DFT results

Within PBEsol+DMFT at 600 K, paramagnetic, Li3Mn2CAs2 [C2/m] (double counting: following, kelvin: 600) is found to have a paramagnetic DMFT band gap of 0.9 eV, a largest screened local moment along one axis from paramagnetic DMFT of 4.6 Bohr magnetons and a largest equal-time local moment along one axis in DMFT of 4.66 Bohr magnetons. Within PBEsol+DMFT at 600 K, paramagnetic, Mo1 O3 Tl1 [P4mm] (double counting: following, kelvin: 600) is found to have a paramagnetic DMFT band gap of 0.0 eV, a mass enhancement m*/m from DFT+DMFT of 2.8, a DMFT Sommerfeld coefficient per mole of formula units of 15.5 mJ/(mol K²), a largest screened local moment along one axis from paramagnetic DMFT of 0.6 Bohr magnetons and a largest equal-time local moment along one axis in DMFT of 1.61 Bohr magnetons. Mg2Ni3GaO8 [R3m] (double counting: following, kelvin: 600) was studied in PBEsol+DMFT at 600 K, paramagnetic, where its paramagnetic DMFT band gap equals 0.0 eV, its mass enhancement m*/m from DFT+DMFT equals 4.0, its DMFT Sommerfeld coefficient per mole of formula units equals 82.7 mJ/(mol K²), its largest screened local moment along one axis from paramagnetic DMFT equals 1.0 Bohr magnetons and its largest equal-time local moment along one axis in DMFT equals 1.37 Bohr magnetons. Within PBEsol+DMFT at 600 K with a fixed double counting, paramagnetic, Co1 S1 Se1 [P2_13] (double counting: fixed, kelvin: 600) is found to have a paramagnetic DMFT band gap of 0.0 eV, a mass enhancement m*/m from DFT+DMFT of 2.7, a DMFT Sommerfeld coefficient per mole of formula units of 19.5 mJ/(mol K²), a largest screened local moment along one axis from paramagnetic DMFT of 0.8 Bohr magnetons and a largest equal-time local moment along one axis in DMFT of 1.52 Bohr magnetons. Experimentally, Li1 Ni1 O2 (R-3m) has a band gap of 0.4 eV (powder). Li1 Ni1 O2 [P2_1/c] (u: 12.0, double counting: following, kelvin: 600) was studied in PBEsol+DMFT at 600 K with U = 12 eV, paramagnetic, where its paramagnetic DMFT band gap equals 0.0 eV, its largest screened local moment along one axis from paramagnetic DMFT equals 1.0 Bohr magnetons and its largest equal-time local moment along one axis in DMFT equals 1.39 Bohr magnetons. Within PBEsol+DMFT at 600 K, paramagnetic, Mn1 O3 Tc1 [R-3] (double counting: following, kelvin: 600) is found to have a paramagnetic DMFT band gap of 1.8 eV, a largest screened local moment along one axis from paramagnetic DMFT of 4.8 Bohr magnetons and a largest equal-time local moment along one axis in DMFT of 4.82 Bohr magnetons. Co1 F3 He1 [I4/mcm] (double counting: following, kelvin: 600) was studied in PBEsol+DMFT at 600 K, paramagnetic, where its paramagnetic DMFT band gap equals 4.4 eV, its largest screened local moment along one axis from paramagnetic DMFT equals 3.8 Bohr magnetons and its largest equal-time local moment along one axis in DMFT equals 3.82 Bohr magnetons. Within PBEsol+DMFT at 600 K with a fixed double counting, paramagnetic, Fe4 Ge4 Th1 Y1 [P4/mmm] (double counting: fixed, kelvin: 600) is found to have a paramagnetic DMFT band gap of 0.0 eV, a mass enhancement m*/m from DFT+DMFT of 1.4, a DMFT Sommerfeld coefficient per mole of formula units of 26.8 mJ/(mol K²), a largest screened local moment along one axis from paramagnetic DMFT of 0.4 Bohr magnetons and a largest equal-time local moment along one axis in DMFT of 1.77 Bohr magnetons. Mn5O8 [R-3m] (double counting: following, kelvin: 600) was studied in PBEsol+DMFT at 600 K, paramagnetic, where its paramagnetic DMFT band gap equals 2.5 eV, its largest screened local moment along one axis from paramagnetic DMFT equals 4.8 Bohr magnetons and its largest equal-time local moment along one axis in DMFT equals 4.81 Bohr magnetons. Within PBEsol+DMFT at 600 K with a fixed double counting, paramagnetic, Fe4 Ge4 Hf3 [Immm] (double counting: fixed, kelvin: 600) is found to have a paramagnetic DMFT band gap of 0.0 eV, a mass enhancement m*/m from DFT+DMFT of 2.5, a DMFT Sommerfeld coefficient per mole of formula units of 86.6 mJ/(mol K²), a largest screened local moment along one axis from paramagnetic DMFT of 1.1 Bohr magnetons and a largest equal-time local moment along one axis in DMFT of 2.00 Bohr magnetons. Within PBEsol+DMFT at 600 K, paramagnetic, SmCuO3 [Pnma] (double counting: following, kelvin: 600) (remark: 4f levels left out; 4f moments left out) is found to have a paramagnetic DMFT band gap of 0.0 eV, a mass enhancement m*/m from DFT+DMFT of 1.3, a DMFT Sommerfeld coefficient per mole of formula units of 2.9 mJ/(mol K²), a largest screened local moment along one axis from paramagnetic DMFT of 0.1 Bohr magnetons and a largest equal-time local moment along one axis in DMFT of 0.94 Bohr magnetons. ZrCoSn [P-62m] (double counting: fixed, kelvin: 600) was studied in PBEsol+DMFT at 600 K with a fixed double counting, paramagnetic, where its paramagnetic DMFT band gap equals 0.0 eV, its mass enhancement m*/m from DFT+DMFT equals 1.3, its DMFT Sommerfeld coefficient per mole of formula units equals 2.8 mJ/(mol K²), its largest screened local moment along one axis from paramagnetic DMFT equals 0.2 Bohr magnetons and its largest equal-time local moment along one axis in DMFT equals 1.45 Bohr magnetons.